formula, symmetry, system, experiment, functional, remark, result
stibioclaudetite (SbAsO3), P21/c, -, -, DD-r2SCANH with spin-orbit coupling, -, calculated band gap 5.4 eV
Ta4GeAs3, "Pmm2, No. 25", -, -, r²SCAN, -, bulk modulus 183 GPa
3R-InSe, -, -, smallest direct gap 1.35 eV (rhombohedral), HSE06@PBE, -, calculated smallest direct gap 0.854 eV
Cd2Zr5Th, "P4/mmm, No. 123", -, -, r2SCAN+rVV10, -, density 8.27 g/cm³; energy above competing phases 67 meV/atom; cohesive energy 4.91 eV/atom; states at Fermi level 1.01 per eV per atom
NiTc2O6, P42/mnm, -, -, r2SCAN+U, the magnetic order is undecided, net moment 0.2 μB/atom
vacancy-ordered double perovskite Cs2SnCl6, Fm-3m, -, -, GGA-PBEsol, doubtful, hole mass (harmonic mean over directions) 1.677 m_e
Mn2Cu2Na2Cl11, "P-1, No. 2", -, -, r2SCAN+U, -, density 2.83 g/cm³; energy above competing phases 53 meV/atom; states at Fermi level 0.30 per eV per atom
AlBP2, "P3m1, No. 156", -1.5% uniaxial strain parallel to [1-100], -, GGA-PBE, -, volume 16 Å³/atom
half-Heusler CdLiN, -, -, -, PET-OMAD-S (machine-learned potential), -, bulk modulus 93 GPa
WMoS4, "P-6m2, No. 187", (0001) in-plane biaxial strain of -0.8%, -, optB88-vdW, -, hole mass (harmonic mean over directions) 0.766 m_e
RbAlMo2O8, P-3m1, -, -, PBE0, -, calculated band gap 6.4 eV
Au2Sc, "I4/mmm, No. 139", "wavelength: 633, thickness: 10", -, "PBE, for the best-conducting or the mean polarisation", -, energy of the lowest plasmon for the best-conducting or the mean polarisation 10.71 eV
SnSiO4, I-4, -1.2% uniaxial strain along [001], -, PET-OMat-S (machine-learned potential), -, volume 18 Å³/atom
scheelite-type ReAgO4, -, -, -, r²SCAN, -, "electronic permittivity 4.28; lowest optical vibration 65 cm⁻¹; highest vibration at Γ, with the longitudinal shift 958 cm⁻¹; frequency of Ag in step with its own copies 78 cm⁻¹"
FeNa2TeO6, "C2/c, No. 15", -, -, r²SCAN, -, calculated band gap 0.8 eV
Zn2Hg3Te5, "Imm2, No. 44", -, -, r2SCAN+rVV10, -, volume 32 Å³/atom
ZrS, "P4/nmm, No. 129", strained +6.75% in shear between [100] and [001], -, PET-OMat-S (machine-learned potential), -, energy relative to the unstrained cell 3.768 meV/atom; shear stress 1.345 GPa
Ni2RuPtGe4, "Pm, No. 6", -, -, revPBE, -, density of states within about 0.4 eV of the Fermi level 0.438 states/eV per atom
B1 ScAs, -, (001) in-plane biaxial strain of -2%, "unstrained ScAs (Fm-3m): band gap 0 eV (metallic, no gap)", r²SCAN, -, calculated band gap 0.0 eV
Ag2Ca2SbAs, "P3m1, No. 156", -, -, r²SCAN, -, volume 24 Å³/atom
Ge5Si, "Cm, No. 8", "neutral H at an interstitial site (H_i), 30-atom simulation cell, Ge-rich chemical potentials", -, LDA, doubtful: it includes the strain energy of another functional's geometry, defect formation energy 0.8 eV
NaPd2O4, Pm, -, -, "the learned potential PET-MAD, at its own relaxed structure and not DFT's", -, "volume in a learned potential, at its own relaxed structure 13.48 Å³ per atom; formation energy in a learned potential, at its own relaxed structures -0.784 eV per atom; energy above rivals in a learned potential, at its own relaxed structures 78 meV per atom"
Hg2Pt2La, "I4/mmm, No. 139", -, -, r²SCAN, -, net moment 0.0 μB/atom
PaYPoO6, "C2/m, No. 12", -, -, r²SCAN, -, density 8.84 g/cm³; energy above competing phases 33 meV/atom; cohesive energy 6.31 eV/atom